Computed values

## B1 aluminum nitride
HSE06+D3 results
calculated band gap: 6.44 eV
experiment: AlN (wurtzite, P63mc): band gap = 6.23 eV

## wurtzite aluminum antimonide in P6$_{3}$mc, under biaxial strain of +1.5% in the (0001) plane
hybrid DFT (HSE06) results
calculated band gap: 1.38 eV
experiment: unstrained AlSb (sphalerite, F-43m): band gap = 1.6 eV (298 K)

## VMg$_{3}$S$_{4}$ in P4/mmm
hybrid DFT (HSE06) results
calculated band gap: 2.84 eV

## AlCu$_{2}$Rh in P4mm
HISS results
calculated band gap: 0.00 eV

## BiCr2GeO8 in Cmmm
hybrid DFT (HSE06) results
calculated band gap: 0.13 eV

## TiGe$_{2}$O$_{6}$ in C2/c
DD-r2SCANH with spin-orbit coupling results
calculated band gap: 6.43 eV

## CuBSSe in Cc
sX-LDA results
calculated band gap: 2.36 eV

## RbTl2IrBr8 in P2/m
r2SCAN+rVV10 results
calculated band gap: 0.00 eV

## AgH$_{2}$F$_{6}$ in C2/m
hybrid DFT (HSE06) results
calculated band gap: 2.63 eV

## BiBaBS$_{4}$ in C2/m
hybrid DFT (HSE06) results
calculated band gap: 2.78 eV
experiment: band gap = 2.34 eV (experimental value quoted from Geng et al.)

## BiSbTe in Pnma, same cell size and shape as BiAsTe
hybrid DFT (HSE06) results
calculated band gap: 0.00 eV

## HfTa2TiO8 in P2/m
DFT (LDA) results
calculated band gap: 0.00 eV

## RhLa$_{2}$As$_{2}$(11$\bar{2}$0) in P6$_{3}$/mmc, 4.2-Å-thick slab
DFT (r2SCAN) results
calculated band gap: 0.00 eV

## BeZnMg$_{2}$Se$_{4}$ in I$\bar{4}$
hybrid DFT (HSE06) results
calculated band gap: 3.52 eV

## Sc$_{2}$S$_{3}$ (scandium(III) sulfide) in Pnma
r2SCAN+D3(BJ)-ATM results
calculated band gap: 0.38 eV
experiment: Sc2S3 (Fddd): band gap = 2.53 eV (powder, diffuse reflection spectroscopy)

## Sn in P6/mmm
hybrid DFT (HSE06) results
calculated band gap: 0.00 eV
experiment: Sn (α (gray tin), Fd-3m): band gap = 0.0 eV (zero-gap)

## SrBa$_{2}$F$_{8}$ in C2/m
hybrid DFT (HSE06) results
calculated band gap: 2.97 eV

## CN$_{2}$OSe$_{2}$ in P2$_{1}$2$_{1}$2$_{1}$, under an applied pressure of 1 GPa
HSE06+D3(BJ) results
calculated band gap: 1.83 eV

## CdCu$_{2}$GeS$_{2}$Te$_{2}$ in Fmm2, uniaxial [001] strain of +1.5%
Hartree-Fock results
calculated band gap: 6.78 eV

## AuRhNi$_{14}$ in Amm2
hybrid DFT (HSE06) results
calculated band gap: 0.00 eV

## HgZnMg$_{2}$Te$_{4}$ in Pm
hybrid DFT (HSE06) results
calculated band gap: 1.86 eV

## W2Rh2CoAl5 in P-1, C2/m order
hybrid DFT (HSE06) results
calculated band gap: 0.00 eV

## Al2Se3 in Cc, -1% biaxial strain in the (001) plane
hybrid DFT (HSE06) results
calculated band gap: 2.92 eV
experiment: unstrained Al2Se3 (Cc): band gap = 3.1 eV

## GaBNAs in P-6m2, at 1 GPa
PBE0 results
calculated band gap: 0.88 eV

## InLaTe$_{2}$ in I4$_{1}$/amd
G0W0 with spin-orbit coupling results
calculated band gap: 0.59 eV

## GeMgSe$_{2}$ in Cmc2$_{1}$
hybrid DFT (HSE06) results
calculated band gap: 0.61 eV

## ScEuLi$_{2}$F$_{8}$ in I$\bar{4}$
hybrid DFT (HSE06) results
calculated band gap: 5.40 eV

## Sn$_{4}$Ir$_{3}$ in P$\bar{1}$
DFT (LDA) results
calculated band gap: 0.00 eV

## LiO (lithium peroxide) in C2/m, under an applied pressure of 1.5 GPa
DD-r2SCANH results
calculated band gap: 7.13 eV
experiment: LiO (P63/mmc) at ambient pressure: optical gap = 3.0 eV (powder, 295 K, UV/Vis diffuse reflectance)

## Pd$_{4}$RhBa$_{2}$Sb$_{3}$ in P$\bar{4}$m2
DFT (r2SCAN) results
calculated band gap: 0.00 eV

## InNbO$_{4}$ (indium niobate) in Pnc2
DFT (r2SCAN) results
calculated band gap: 3.83 eV

## CsAlF$_{4}$ (cesium tetrafluoroaluminate) in I4/mcm
hybrid DFT (HSE06) results
calculated band gap: 9.37 eV